Simulation summary

* YClF2 (Cmcm): DD-r2SCANH with spin-orbit coupling excess of the least direct gap over the band gap by DD-r2SCANH 0.14 eV
* CdZn4S3Se2 (R3m): DFT-LDA hole mass (harmonic mean over directions) 0.341 m_e
* Pb2CuWO6 (I4/m), +3% uniaxial strain along [001], other dimensions held: DFT (PBEsol) density of states within about 0.2 eV of the Fermi level 0.126 states/eV per atom, spin polarisation near the Fermi level 44.58 %, largest spin moment on one atom 0.451 μB, energy relative to the unstrained cell 4.386 meV/atom, uniaxial stress, positive in tension 3.942 GPa
* AlGa2P3 (P3m1), lattice parameters set to AlGa2As3 values: HSE06@PBE calculated smallest direct gap 1.912 eV
* LuFe2Ge2 (I4/mmm): r2SCAN meta-GGA spin polarisation of the current, negative for the minority spin 66 %, lowest plasma frequency of any direction 3.77 eV, highest plasma frequency of any direction 4.40 eV, resistivity times mean free path 19.5 10⁻¹⁶ Ω m², resistivity times mean free path, along the best axis 18.2 10⁻¹⁶ Ω m², resistivity times mean free path, along the worst axis 20.3 10⁻¹⁶ Ω m²
* Mo2S3Se (P-3m1): vdW-DF-C09 calculated smallest direct gap 1.603 eV
* SnCu (P63/mmc), lattice parameters set to AlCu values: rev-vdW-DF2 density of states within about 0.2 eV of the Fermi level 0.433 states/eV per atom, mean Fermi velocity 9.033 10⁵ m/s
* tin(II) selenide (SnSe) (P63mc): r2SCAN meta-GGA volume 32.0 Å³/atom; vs observed: SnSe (Fm-3m): volume 27.27 Å³/atom (diffraction)
* PbSnS2 (Pmc21): vdW-DF-cx energy of formation -0.54 eV/atom
* B3 zinc(II) oxide, at 12 GPa: DFT (PBEsol) hole mass (harmonic mean over directions) 0.392 m_e, shear modulus (Hill average) 27.43 GPa, Young's modulus (Hill average) 78.68 GPa, elastic constant C11 213.6 GPa, elastic constant C12 191.3 GPa; vs observed: ZnO (P63mc) at ambient pressure: Young's modulus 127 GPa (ceramic, 298 K, extrapolated to zero porosity); ZnO (wurtzite, P63mc) at ambient pressure: hole mass 0.59 m_e (single value); ZnO (zincite, P63mc) at ambient pressure: shear modulus 46.3 GPa (298 K, isotropic average, constant electric field)
* Ca2P2Se6 (R-3): r2SCAN+rVV10 density 3.82 g/cm³, energy above competing phases 48 meV/atom, cohesive energy 3.79 eV/atom
* MnFeSb (P63mc): r2SCAN meta-GGA energy of formation 0.10 eV/atom
* Na2Ti5O11 (C2/m): r2SCAN meta-GGA electronic permittivity 4.86, lowest optical vibration 50 cm⁻¹, highest vibration at Γ, with the longitudinal shift 977 cm⁻¹, frequency of Na in step with its own copies 135 cm⁻¹
* GaAlN2 (P4/mmm), (001) biaxial strain, ε∥ = +2.4%, ε⊥ = 0: PET-OMat-S (machine-learned potential) energy relative to the unstrained cell 15.17 meV/atom, mean in-plane stress, positive in tension 10.55 GPa
* lead(II) orthovanadate (Pb3V2O8) (C2/c): HSE06 hybrid DFT calculated band gap 4.13 eV
* Mn6Ru2Pt (I4/mmm): r2SCAN meta-GGA largest atomic moment 3.83 μB, magnetisation 0.00 T, size of the spin polarisation at Fermi level 0.0 %, lead of parallel spins over the best other order -295 meV per magnetic atom
* Nb4C3 (Pm-3m): r2SCAN+rVV10 spin polarisation of the current, negative for the minority spin 0.0 %
* SnGe2SeTe2 (Cm), neutral Ge-on-Sn antisite defect (Ge_Sn), 24-atom host supercell: DFT (PBE) calculated widest gap near the Fermi level 0.474 eV, calculated gap between filled and empty levels 0.474 eV
* gallium(III) phosphide (GaP): HSE06 hybrid DFT calculated band gap 2.28 eV; vs observed: band gap 2.26 eV (300 K)
* Ba2Ca2Ti2O7(O2) (Pc): r2SCAN meta-GGA share of the equilibrium shape on its main form of face 52 %
* Al3P2As (P3m1): PET-OMAD-S (machine-learned potential) shear modulus (Hill average) 40.10 GPa, Young's modulus (Hill average) 102.7 GPa, elastic constant C11 140.3 GPa, elastic constant C12 52.10 GPa, elastic constant C13 42.14 GPa, elastic constant C33 147.6 GPa
* Rb5BiCrO3 (P21/m): r2SCAN meta-GGA largest atomic moment 1.36 μB, magnetisation 0.00 T, lead of parallel spins over the best other order -100 meV per magnetic atom
* W3Se2Br12 (C2/m): r2SCAN+rVV10 density 5.64 g/cm³, energy above competing phases 11 meV/atom, cohesive energy 3.40 eV/atom
* NbVSi (P3m1): DFT (PBEsol) lowest optical phonon at the zone centre (negative if imaginary) 169.3 cm⁻¹
* K4CdP2 (R-3m): DFT-LDA (remark: doubtful: it includes the strain energy of another functional's geometry) energy of formation -0.36 eV/atom
* inverse perovskite Ba3PbO (Pm-3m): DFT (PBEsol) energy of formation -1.47 eV/atom
* MoW3 (Fm-3m): PET-OMAD-S (machine-learned potential) bulk modulus 287 GPa
* Janus SnSSe (P3m1), +2% biaxial strain in the (0001) plane: PBE+D3(BJ) lattice constant a 3.828 Å, lattice constant c 5.765 Å, density 5.213 g/cm³, mean distance to the nearest neighbour 2.665 Å, shortest distance from S to its first shell of neighbours 2.638 Å, longest distance from S to its first shell of neighbours 2.638 Å
* MoS2 grown in a hydrogen ambient (10^−3.5 bar, 600 °C, anion share 0.3) with Ta at a doping level of 10^19.3 cm⁻³ and given a post-growth anneal at 425 °C: VASP (PBEsol with hybrid band edges) (remark: hydrogen from H2 or its compound with the anion, whichever gives it the lower chemical potential) log10 of the holes per cm³ 18.00, acceptor level 0.190 eV, log10 of the solubility per cm³ 20.48, supersaturation -0.423 eV
* Cs2CuPdI5 (Pmm2): r2SCAN+rVV10 energy of formation -0.91 eV/atom
* strontia (SrO) (P63/mmc): HSE06 hybrid DFT calculated least direct gap 4.83 eV; vs observed: SrO (NaCl structure, Fm-3m): smallest direct gap 5.79 eV (2 K, at X)
* NiGeTe (R-3m): r2SCAN+rVV10 density 7.53 g/cm³, cohesive energy 4.00 eV/atom, states at Fermi level 0.477 per eV per atom